Calculated properties

We ran r2SCAN on the (10-11) surface of SrCaSn6 in R-3m (11.5 Å film) and found that its calculated band gap is 0.00 eV. When CuZnSn₂Sb₄ in No. 82 (at 4.5 GPa) is calculated with GAM, the calculated band gap is 0.00 eV. We ran PBEsol on Ca₂Ga₂O₅ in No. 46 (+2.4% uniaxial strain along [010], other dimensions held) and found that its calculated band gap is 2.06 eV. We ran r2SCAN on MoRe₂PtC₂ in No. 187 and found that its calculated band gap is 0.00 eV. We ran HSE06 on LaSc₂NC₂ in No. 164 and found that its calculated band gap is 0.00 eV. When NiRuAs₆ in No. 12 is calculated with HSE06, the calculated band gap is 0.00 eV. We ran rev-vdW-DF2 on hexagonal zinc thioindate in No. 186 and found that its calculated band gap is 0.16 eV. When it is measured, the band gap is 2.5 eV (hexagonal, powder, 300 K, UV-Vis diffuse reflectance). We ran r²SCAN+rVV10 on Zr₂Ge₂SbTe in No. 99 and found that its calculated band gap is 0.00 eV. When SrBiOsO₆ in No. 163 is calculated with HSE06, the calculated band gap is 0.00 eV. When Ta2CrCo3 in R-3m is calculated with PBEsol+DMFT, the calculated band gap is 0.00 eV. We ran HSE06 on Sb₂TeSe₂ in No. 14 and found that its calculated band gap is 1.20 eV. When Nb₂RhCu₃Al₂ in No. 156 is calculated with optPBE-vdW, the calculated band gap is 0.00 eV. When TlVCl₆ in No. 148 is calculated with HSE06, the calculated band gap is 1.63 eV. When NH4ScAs2O7 in P21/c is calculated with HSE06, the calculated band gap is 5.89 eV. We ran DD-RSH-CAM on CsKNa₂Te₂ in No. 99 (+1.2% biaxial strain in the (110) plane) and found that its calculated band gap is 3.43 eV. When the (10-10) CaCuAs surface in No. 189 (17.5 Å film) is calculated with LDA, the calculated band gap is 0.00 eV. We ran vdW-DF3-opt2 on BaSrC₂O₆ in No. 6 and found that its calculated band gap is 4.43 eV. We ran HSE06 on Mo₄Cr in No. 2 and found that its calculated band gap is 0.00 eV. When an isolated sheet of diantimony trisulfide (+0.8% uniaxial strain along a shortest lattice vector) is calculated with LDA, the calculated band gap is 1.14 eV. When Pb₄O₂SCl₂ in No. 12 is calculated with HSE06, the calculated band gap is 2.33 eV. When beta-beryllium monoxide is calculated with TPSS, the calculated band gap is 7.35 eV. Experiment gives BeO (wurtzite, P63mc) a band gap of 10.6 eV. When TaMn in No. 221 is calculated with r2SCAN, the calculated band gap is 0.00 eV. When aluminium antimonate in No. 4 is calculated with PBEsol+D3(BJ), the calculated band gap is 3.04 eV. When Bi3AlO6 in Cmc21 is calculated with HSE06, the calculated band gap is 3.70 eV.